## cubic Ge1 Li2 Na1 [Fm-3m]
r²SCAN results
lowest of the three principal plasma energies: 4.93 eV
solar absorptivity of a planar surface: 43 %
negative of the ratio of the real to the imaginary part of the permittivity at 633 nm: 1.07
reflectance at 633 nm: 49 %
visible light transmittance of a film 10 nm thick: 88 %
reflectance difference between polarizations at 633 nm: 0 points

## PO2 [R3m]
GGA-PBE results
computed smallest valence-to-conduction band separation at the same k-point: 4.87 eV

## tetragonal ordered AlP0.5As0.5 [P-4m2], (001) in-plane biaxial strain of +1.5%
PET-MAD-S 1.6 (machine-learned potential) results
average volume per atom: 22 Å³/atom

## β-BiI [C2/m]
r²SCAN+D4 results
mass per unit volume: 6.73 g/cm^3
ΔE vs. competing phases: 10 meV per atom

## Mg2ScRuO6 [P-1]
r²SCAN results
mass per unit volume: 4.45 g/cm^3
ΔE vs. competing phases: 27 meV per atom
crystal binding energy relative to isolated atoms: 5.60 eV per atom

## trigonal I2 Mg9 Se8 [P-3m1]
r²SCAN, of the electrons alone, at long wavelengths results
optical index n: 2.314
linear birefringence: 0.090

## tetragonal Al1 Rb1 Sn1 [P4/nmm]
r²SCAN results
mass per unit volume: 3.96 g/cm^3
ΔE vs. competing phases: 44 meV per atom
crystal binding energy relative to isolated atoms: 2.74 eV per atom
total density of states (TDOS) at EF: 0.17 per eV per atom

## Rb [Im-3m], +1.6% biaxial strain in the (111) plane
GGA-PBEsol results
bulk resistivity at room temperature: 16 uOhm cm
lab value: unstrained Rb (bcc, Im-3m): resistivity = 12.5 μΩ cm (293.15 K)

## tetragonal ordered AlP0.5Sb0.5 [P-4m2]
HSE06 results
computed band gap: 1.3 eV

## rhombohedral C1 N1 V1 W1 [R3m]
GGA-PBEsol results
average DOS within approximately ±0.2 eV of the Fermi level: 0.441 states/eV per atom
mean carrier speed at the Fermi energy: 4.608 10⁵ m/s
free-carrier plasma energy averaged over all directions: 5.307 eV
intraband plasma energy for polarisation parallel to the basal plane: 6.164 eV
c-axis unscreened plasma energy: 2.918 eV
direction-averaged ρλ: 8.905 10⁻¹⁶ Ω m²

## hexagonal Ge1 Ir1 Zr1 [P-62m]
r²SCAN results
net magnetic moment μ: 0.0 μB per atom

## HfRuNiSi2 [I-4m2]
r²SCAN results
bulk modulus B0: 203 GPa

## hexagonal Ba1 Cd1 Sn1 [P6_3/mmc]
r²SCAN results
bulk modulus B0: 35 GPa

## orthorhombic As2 Ba1 In1 Rb1 [Cmc2_1]
HSE06 results
computed band gap: 0.7 eV

## TaMnBe [Imma]
r²SCAN results
site magnetic moment (max.): 2.48 μB
Js: 0.00 T
magnitude of the spin polarisation P at the Fermi energy: 0.0 %
magnetic energy difference ΔE = E_other − EFM (lowest-energy other order): -149.5 meV per magnetic atom

## cubic Ir1 Sn1 [P2_13], wavelength: 633, thickness: 10
PBEsol, from the optical spectrum results
plasma frequency of the conduction electrons: 1.50 eV

## hexagonal Li1 Si1 Y1 [P6_3/mmc]
r²SCAN results
bulk modulus B0: 68 GPa

## cubic Cu1 Sc1 Zn2 [Fm-3m]
r²SCAN results
net magnetic moment μ: 0.0 μB per atom

## cubic LaCuO3
HSE06 results
computed smallest valence-to-conduction band separation at the same k-point: 2.30 eV
mass per unit volume: 7.39 g/cm^3

## tetragonal In2 La5 Th1 [I4/mmm]
PBEsol with the coupling to phonons results
electronic specific heat coefficient γ: 74.48 mJ/(mol K²)

## cubic SrF2, (001) in-plane biaxial strain of -0.8%
PBE+D3(BJ) results
energy difference ΔE with respect to the unstrained lattice: 0.959 meV per atom
direction-averaged in-plane stress σip (positive for tension): -1.070 GPa

## hexagonal close-packed Ti, under 4.5 GPa
optB88-vdW results
average volume per atom: 16 Å³/atom
lab value: Ti (P63/mmc) at ambient pressure: volume = 17.66 Å³/atom (diffraction)

## gamma-MoC
GGA-PBEsol results
mass per unit volume: 8.826 g/cm^3
average nearest-neighbour interatomic distance: 2.181 angstrom
unit-cell parameter a: 2.891 angstrom
unit-cell parameter c: 2.807 angstrom
average bond length from Mo to its 6 closest atoms: 2.181 angstrom
lab value: density = 8.7 g/cm³ (γ, hexagonal), a = 2.898, c = 2.809 Å (WC type, 298 K)

## rhombohedral Li14 N5 [R-3m]
r²SCAN results
remark: the magnetic order is undecided
site magnetic moment (max.): 0.49 μB
Js: 0.06 T
magnitude of the spin polarisation P at the Fermi energy: 45 %
magnetic energy difference ΔE = E_other − EFM (lowest-energy other order): 0.0 meV per magnetic atom